Computed values

crystal, symmetry, system, method, remark, ω_max(Γ) [cm-1], measured
AsTe2, C2/m, -, PBEsol+D3(BJ), without LO-TO splitting, 195, -
barium calcium tungsten oxide, #12, -, r2SCAN, without LO-TO splitting, 830, "Ba2CaWO6 (I4/m): highest zone-centre phonon 834 cm⁻¹ (powder, Raman)"
Ga3In4P3As4, #160, "+3% [0001] uniaxial strain, lateral dimensions fixed", PBEsol, without LO-TO splitting, 334, -
YAgSe2, C2/m, +1% biaxial strain in the (010) plane, PBEsol, without LO-TO splitting, 198, -
AgPtMg6, #139, -, PBEsol, without LO-TO splitting, 274, -
MnVP2O7, C2, -, r2SCAN+U, without LO-TO splitting, 1118, -
ZnNb2C, #194, -, PBEsol, without LO-TO splitting, 670, -
YHBr2, P63/mmc, -, vdW-DF-C09, without LO-TO splitting, 1174, -
α-SrSiO3, C2/c, +1.2% biaxial strain in the (001) plane, PBEsol, without LO-TO splitting, 1118, -
SnNbSr2O6, #87, -, PET-OMat-S (machine-learned potential), without LO-TO splitting, 495, -
As2SSe2, #166, -, PET-OMAD-S+D3(BJ) (machine-learned potential), without LO-TO splitting, 253, -
ZnPb2Cd2Se5, #160, -, PET-MAD-S 1.6 (machine-learned potential), without LO-TO splitting, 203, -